Calculated properties

crystal, symmetry, case, experiment, theory, remark, result
monoclinic digallium trisulfide, -, -, -, r²SCAN, -, band gap's slope at 300 K (by thermal expansion) -0.05 meV/K; band gap's zero point shift (by thermal expansion) -11 meV; band gap's shift at 300 K (by thermal expansion) -18 meV
titanite-type AlCaSiO4F, -, S(F), -, r2SCAN with HSE06 band edges, further charges may be stable, unpaired electrons (charge +3) 0.00; unpaired electrons (charge +1) 0.00; unpaired electrons (charge 0) 1; unpaired electrons (charge -1) 0.00
trigonal Tb2SiCl2, P-3m1, "V(Cl), in the growth that favours it most", -, r2SCAN+rVV10 with HSE06 band edges, -, formation energy with Fermi level at valence band top (charge +1) 0.81 eV; formation energy with Fermi level at valence band top (charge 0) 0.99 eV
rhombohedral Ni2FeMn(11-20) slab, R3m, 4.9 Å film, -, r²SCAN, -, net moment 2.1 μB/atom
orthorhombic CoSr4SbO8, Cmmm, at 300 K, -, r2SCAN+U, -, lattice thermal conductivity within one 100 nm grain (a) 1.8 W/(m K); lattice thermal conductivity within one 100 nm grain (b) 1.4 W/(m K); lattice thermal conductivity within one 100 nm grain (c) 1.7 W/(m K)
monoclinic Al2Zn3Pd4, C2/m, -, -, r²SCAN, -, bulk modulus 152 GPa
trigonal Mo4Cr2O9, P-3, -, -, r2SCAN+U, -, largest atomic moment 2.43 μB; magnetisation 0.00 T; lead of parallel spins over the best other order -194 meV per magnetic atom
rhombohedral Mg3AcP3, R-3, -, -, r2SCAN+rVV10, -, volume 25 Å³/atom
Mg4Sb2N, I4/mmm, -, -, r²SCAN, -, states at the Fermi level 0.41 per eV per atom
CaLaGaO4, Pnma, -, -, r²SCAN, -, mean electron mass 0.50 m_e
rhombohedral Tm4BS3, R-3m, -, -, GGA-PBEsol, -, volume 19 Å³/atom
Ti2MnRh2NiGa2, P-4m2, -, -, GGA-PBEsol, -, density of states within about 0.2 eV of the Fermi level 0.420 states/eV per atom; shear modulus (Hill average) 85.24 GPa; Young's modulus (Hill average) 225.1 GPa; elastic constant C11 339.4 GPa; elastic constant C12 117.7 GPa; elastic constant C13 172.5 GPa
orthorhombic IrV, -, -, volume = 13.67 Å³/atom (diffraction), revPBE, -, volume 14 Å³/atom
C10H40Mn2N10S6Sn2, P-1, -, -, r2SCAN+rVV10, -, energy above hull 64 meV/atom; cohesive energy 3.88 eV/atom; density 1.92 g/cm³; formation energy with spin-orbit coupling -0.299 eV/atom
tetragonal AlZnPt6, P4/mmm, -, -, r²SCAN, -, colour CIELAB (L*) 83; colour CIELAB (a*) -5; colour CIELAB (b*) -2; colour CIELAB (C*) 6
orthorhombic Ga2ZnMg8, Immm, -, -, r²SCAN, -, field gradient Vzz (Zn) -1.48 ×10²¹ V/m²; field gradient's asymmetry (Zn) 0.76; quadrupole coupling size (Zn) 4.37 MHz; highest NQR line (Zn) 1.20 MHz; field gradient Vzz (Ga) -2.47 ×10²¹ V/m²; field gradient's asymmetry (Ga) 0.84
triclinic C13H12CuN2O8, P-1, -, -, r2SCAN+rVV10, -, electron density of states mass 20 m_e; effective density of conduction states at 300 K 2.2e+21 per cm³; distance to the next conduction band of its spin 0.56 eV; hole density of states mass 18 m_e; effective density of valence states at 300 K 2e+21 per cm³; distance to the next valence band of its spin 0.18 eV
rhombohedral LiK5Sb2(10-10) slab, R-3m, 8.6 Å film, -, r²SCAN, -, mean distance to the nearest neighbour 3.147 Å; distance between the film's outermost nuclei 11.86 Å; shortest distance between two atoms 2.627 Å
orthorhombic ThAgLiSe3, Cmcm, -, -, r2SCAN+rVV10, -, electron mass (along a) 0.76 m_e; electron mass (along b) 1.0 m_e; electron mass (along c) 3.2 m_e
orthorhombic ScNiAg2F7, Imm2, -, -, r2SCAN+U, -, hole mass (along c) 14 m_e; hole mass (along a) 17 m_e; hole mass (along b) 21 m_e
rhombohedral Cu3Ru2Mo3, R32, -, -, MACE-MPA-0 (machine-learned potential), -, volume 14 Å³/atom
trigonal NiTi2F9, P-3m1, -, -, HSE12, -, theoretical band gap 0.0 eV
tetragonal MoFe3Ba4O12, P4/mmm, -, -, r2SCAN+U, -, field gradient Vzz (Ba) -2.54 ×10²¹ V/m²; field gradient's asymmetry (Ba) 0.41; quadrupole coupling size (Ba) 14.5 MHz; highest NQR line (Ba) 7.44 MHz; field gradient Vzz (Mo) -4.92 ×10²¹ V/m²; field gradient's asymmetry (Mo) 0.00
Ti3C2N, P-3m1, +2.4% uniaxial strain along [1-100], -, r²SCAN, -, volume 10 Å³/atom